Benchmark for A15 V3Sn (Pm-3n)

Debye temperature
- calculated, PBEsol: 156 K
- lab: 360 K (A15)

Band gap
- calculated, PBE: 0.00 eV
- calculated, HSE06: 0.00 eV
- calculated, TPSS: 0.00 eV
- calculated, PBE0: 0.69 eV
- calculated, revPBE+D3: 0.00 eV
- calculated, TM: 0.00 eV
- calculated, PBE+SOC: 0.00 eV
- calculated, LDA: 0.00 eV
- calculated, r²SCAN+rVV10: 0.00 eV
- calculated, PBEsol+DMFT: 0.00 eV
- calculated, r²SCANh: 0.20 eV
- calculated, r2SCAN: 0.00 eV
- calculated, LAK: 0.00 eV
- calculated, PBEsol: 0.00 eV
- lab: 0 eV (A15, a metal, no gap)

Lattice constant a
- calculated, r²SCANh: 5.07 Å
- calculated, revPBE: 4.99 Å
- calculated, LDA: 4.852 Å
- calculated, RPBE: 5 Å
- calculated, PBE: 4.963 Å
- calculated, PBE0: 5.088 Å
- calculated, PBEsol: 4.9 Å
- calculated, r²SCAN+rVV10: 5.006 Å
- calculated, rVV10: 4.979 Å
- calculated, BEEF-vdW: 4.968 Å
- calculated, HSEsol: 5.023 Å
- calculated, HSE06: 5.09 Å
- calculated, r2SCAN: 4.935 Å
- calculated, revPBE+D3: 4.861 Å
- lab: 4.931 Å (diffraction)
- lab: 4.99 Å (polycrystal, powder X-ray diffraction)
- lab: 4.94 Å (cubic)

Volume
- calculated, r²SCAN+rVV10: 14.9 Å³/atom
- calculated, PET-OMat (a learned potential that was trained on PBE), at its own relaxed structure and not DFT's: 15.28 Å³/atom
- calculated, r2SCAN: 15.03 Å³/atom
- calculated, r²SCAN0: 16.74 Å³/atom
- calculated, LDA: 14.3 Å³/atom
- calculated, r²SCANh: 16.29 Å³/atom
- calculated, revPBE+D3: 14.36 Å³/atom
- calculated, MACE-MPA-0 (a learned potential that was trained on PBE), at its own relaxed structure and not DFT's: 15.29 Å³/atom
- calculated, rev-vdW-DF2: 14.98 Å³/atom
- calculated, optB88-vdW: 15.13 Å³/atom
- calculated, B3LYP: 16.84 Å³/atom
- calculated, PBE: 15.27 Å³/atom
- calculated, PBEsol: 14.71 Å³/atom
- calculated, LAK: 15.7 Å³/atom
- lab: 15.23 Å³/atom (diffraction)
- lab: 15.35 Å³/atom (diffraction)
- lab: 15.39 Å³/atom (diffraction)
- lab: 15.44 Å³/atom (diffraction)

Entropy at 300 K
- calculated, PET-OMAD-S (machine-learned potential): 117.9 J/(K mol V3Sn)
- calculated, PBEsol: 120 J/(K mol V3Sn)
- lab: 124.7 J/(mol K) (standard entropy, cubic, 298 K)

Formation energy
- calculated, AM05: -0.12 eV/atom
- calculated, rVV10: -0.01 eV/atom
- calculated, MACE-MPA-0 (machine-learned potential): -0.059 eV/atom
- calculated, RPBE: -0.048 eV/atom
- calculated, BLYP: 0.076 eV/atom
- calculated, r²SCAN+rVV10, corrected for spin-orbit coupling: -0.164 eV/atom
- calculated, LDA: -0.101 eV/atom
- calculated, HSE06: -0.15 eV/atom
- calculated, PET-OMat (a learned potential that was trained on PBE), at its own relaxed structure and not DFT's: -0.072 eV/atom
- calculated, PBEsol: -0.114 eV/atom
- calculated, optB86b-vdW: -0.079 eV/atom
- calculated, r²SCAN+D3(BJ): -0.126 eV/atom
- calculated, PBE: -0.066 eV/atom
- calculated, r2SCAN: -0.107 eV/atom
- lab: -66.9 kJ/mol, or -0.173 eV/atom (formation enthalpy, cubic, 298 K)